NbSCl3 (C2/c, No. 15)
functional: HSE06
calculated bandgap energy: 1.99 eV

O3-NaVO2
functional: r²SCAN+U+rVV10
average volume per atom: 10.3 Å³ per atom

cadmium zinc oxide (CdZn2O3) (P2_1, No. 4), Ni atom occupying a Zn lattice site (Ni_Zn) (site 2 of 2), 1 of 8 replaced
functional: r²SCAN
substitution energy E_sub: 1.65 eV

sodium magnesium telluride (Na2MgTe2) (Ibam, No. 72)
functional: HSE06
calculated Eg (direct): 2.96 eV

rutile-type osmium(IV) oxide, biaxially strained by +3% in the (001) plane, cell otherwise fixed
functional: PBEsol
minimum optical phonon frequency ω_min at the Γ point (imaginary modes negative): 150.6 cm⁻¹

Mn3FeGe2O8 (Imma)
functional: PBE+U
heat of formation: -2.03 eV per atom

lutetium iridium carbide (LuIrC) (P4/mmm, No. 123)
functional: r²SCAN+rVV10
average volume per atom: 15.4 Å³ per atom

lanthanum gold arsenide (LaAuAs2) (P4/nmm, No. 129)
functional: PBE
average volume per atom: 22.7 Å³ per atom

caesium cadmium fluoride (P6_3/mmc, No. 194)
functional: r²SCAN, of the electrons alone, at long wavelengths
real part of the refractive index: 1.500
optical anisotropy Δn: 0.045

intermetallic Cs4AuBi3 (C2, No. 5), spin polarisation off
functional: r²SCAN+rVV10
crystallographic density Dx: 6.14 g cm⁻³
cohesive energy: 2.33 eV per atom

lanthanum ruthenium silicide (LaRu2Si2) (I4/mmm, No. 139)
functional: PET-OMAD-S (machine-learned potential)
bulk modulus B0: 127 GPa

AuCu3-type YIn3, biaxially strained by +1% in the (001) plane
functional: PET-OMat-S (machine-learned potential)
average volume per atom: 25.5 Å³ per atom
expt.: unstrained YIn3 (Pm-3m): volume = 24.33 Å³/atom (diffraction)

2H-lead diiodide (P-3m1, No. 164), temperature: 300, bands: hse06, carriers: electrons, doping: 19
functional: AMSET (r²SCAN's bands fitted to HSE06's, with spin-orbit coupling)
AMSET-predicted Seebeck coefficient α at room temperature for 10¹⁹ cm⁻³ electron doping: -195 uV/K
AMSET-calculated power factor (PF) at room temperature, maximised over electron concentration: 4.5 μW/(cm K²)
ZT at optimal n-type doping (T = 300 K, assumed κL): 0.12

molybdenum ruthenium silicide (MoRuSi) (F-43m, No. 216)
functional: LDA
remark: without LO-TO splitting
maximum zone-center phonon frequency (no LO-TO splitting): 319 cm⁻¹

D022 vanadium trialuminide, biaxially strained by +3% in the (001) plane
functional: PBEsol
calculated bandgap energy: 0.00 eV

TiRhAl2 (P4/mmm)
functional: PW91
mean density of states in a window of roughly ±0.2 eV centred on EF: 0.755 states/eV per atom
mean Fermi speed: 3.648 10⁵ m/s
intraband plasma frequency ωp (isotropic average): 4.632 eV
ab-plane unscreened plasma frequency: 5.022 eV
c-axis unscreened plasma energy: 3.732 eV
product of resistivity and electron mean free path, averaged over directions: 10.33 10⁻¹⁶ Ω m²

AuLi (P63/mmc)
functional: PBEsol
remark: doubtful
mean Fermi speed: 7.838 10⁵ m/s

lithium silver antimonide (Li9Ag3Sb4) (P-43m, No. 215)
functional: r²SCAN
maximum electron or hole effective mass over all directions: 0.61 m_0

Ti3OS (Cmcm, No. 63)
functional: PBE
modulus of elasticity in shear: 88 GPa
elastic modulus (E): 226 GPa

LiLa2OsO6 (R-3)
functional: r²SCAN
magnetic moment per atom: 0.00 μB/atom

lithium calcium germanide (Li2CaGe2) (R-3m, No. 166)
functional: the learned potential PET-MAD, at its own relaxed structure and not DFT's
MLIP-relaxed volume: 20.09 Å³ per atom
MLFF-predicted E_form after MLFF relaxation: -0.510 eV per atom
formation energy with respect to competing phases, with relaxations and energies from the same ML interatomic potential: 34 meV/atom

aluminum-doped 4H-SiC with a doping concentration of 10^18.5 cm⁻³, grown at 1700 °C, an anion share of 1 and a hydrogen pressure of 10^−1 bar
functional: VASP (PBEsol with hybrid band edges)
remark: hydrogen from H2 or its compound with the anion, whichever gives it the lower chemical potential
log₁₀(p/cm⁻³): 16.24
log₁₀(compensating charge density/cm⁻³): 14.35
dopant supersaturation: -0.797 eV

half-Heusler lithium zinc nitride, at 15 GPa
functional: GW (G0W0@PBEsol)
calculated bandgap energy: 2.17 eV
expt.: LiZnN (F-43m) at ambient pressure: band gap = 1.91 eV (at an unstated temperature)

calcium metatantalate (P-31m, No. 162)
functional: r²SCAN
heat of formation: -3.27 eV per atom